Computed values

Calculations on CdBaPH (P6$_{3}$mc) (constrained to the BaCaPH lattice) with HSE06 yield a theoretical minimum direct band gap of 1.162 eV. Calculations on InNa$_{2}$PS$_{4}$ (I-42m) with PBEsol yield a theoretical minimum direct band gap of 2.203 eV. With TPSSh, we obtain for calcium metavanadate (CaV$_{2}$O$_{6}$) (C2/m) (ε_[001] = -0.5%, uniaxial) a theoretical minimum direct band gap of 3.916 eV. With mTASK, we obtain for GaBiO$_{3}$ (R3c) a theoretical minimum direct band gap of 4.764 eV. Calculations on AlIn$_{2}$PAs$_{2}$ (Pm) with HSE06 yield a theoretical minimum direct band gap of 1.242 eV and a median of the optical transition energies of 4.703 eV. With HSE06, we obtain for Ti$_{3}$La$_{4}$O$_{12}$ (R-3) ((0001) biaxial strain, ε = +0.8%) a theoretical minimum direct band gap of 4.462 eV. As measured, unstrained Ti3La4O12 (R-3) has a band gap of 3.95 eV (powder, diffuse reflectance onset). Calculations on hexagonal molybdenum ditelluride (ε_[11-20] = -1%, uniaxial) with RS-DDH yield a theoretical minimum direct band gap of 1.310 eV. Experimentally, unstrained MoTe2 (P63/mmc) has a smallest direct gap of 1.03 eV (room-temperature photoluminescence). Calculations on AuNO$_{2}$F$_{6}$ (P2/m) (under 2 GPa) with B3LYP yield a theoretical minimum direct band gap of 4.336 eV. With evGW@r2SCAN, we obtain for GaAgMg$_{2}$SeS$_{3}$ (Cm) a theoretical minimum direct band gap of 3.860 eV. Calculations on La3CuSnSe7 (P63) (+2.4% biaxial strain in the (0001) plane, other dimensions held) with PBEsol yield a theoretical minimum direct band gap of 1.335 eV. With r2SCAN, we obtain for Na$_{3}$Ag$_{2}$H$_{5}$ (C2/m) (constrained to the K$_{2}$Na$_{3}$H$_{5}$ lattice) a theoretical minimum direct band gap of 1.711 eV. With HSE06, we obtain for As$_{4}$SiS$_{8}$ (F-43m) a theoretical minimum direct band gap of 2.351 eV. With MS0, we obtain for ZrBaAs$_{2}$O$_{8}$ (P-3) a theoretical minimum direct band gap of 4.658 eV. With HSE06, we obtain for SnAg$_{2}$RaS$_{4}$ (I222) a theoretical minimum direct band gap of 2.273 eV. With HSE06+D3(BJ), we obtain for C$_{2}$H$_{5}$NO$_{2}$ (P1) (under 4 GPa) a theoretical minimum direct band gap of 6.965 eV. Calculations on TiZrHf$_{2}$O$_{8}$ (Cmm2) with r2SCAN yield a theoretical minimum direct band gap of 3.012 eV. Calculations on InLi$_{2}$RbF$_{6}$ (R-3) with HSE06 yield a theoretical minimum direct band gap of 7.779 eV. With HSE06, we obtain for InSc$_{2}$YN$_{4}$ (P4/mmm) ((001) biaxial strain, ε = +2%) a theoretical minimum direct band gap of 1.128 eV. Calculations on Co$_{2}$Nb$_{2}$SiGe (P-4m2) with HSE06 yield a theoretical minimum direct band gap of 1.974 eV. With HSE06, we obtain for the (11-20) surface of MgAuP (P3m1) (8.2 Å film) a theoretical minimum direct band gap of 1.002 eV. Calculations on chalcopyrite silver indium telluride (under uniaxial strain of +2.25% in the [110] direction, other dimensions fixed) with DD-RSH-CAM yield a theoretical minimum direct band gap of 1.039 eV. As measured, unstrained AgInTe2 (I-42d) has a smallest direct gap of 1.12 eV (300 K, absorption). With r2SCAN, we obtain for Tl3AsSe3 (R3m) (at 1 GPa) a theoretical minimum direct band gap of 0.801 eV. When Tl3AsSe3 (R3m) at ambient pressure is measured, the band gap is 1.3 eV. Calculations on C$_{18}$H$_{16}$Cl$_{2}$N$_{4}$O$_{2}$Te$_{2}$ (P-1) with PBE0 yield a theoretical minimum direct band gap of 3.131 eV. With HLE16, we obtain for Al$_{5}$N$_{3}$O$_{3}$ (Pmm2) a theoretical minimum direct band gap of 4.392 eV.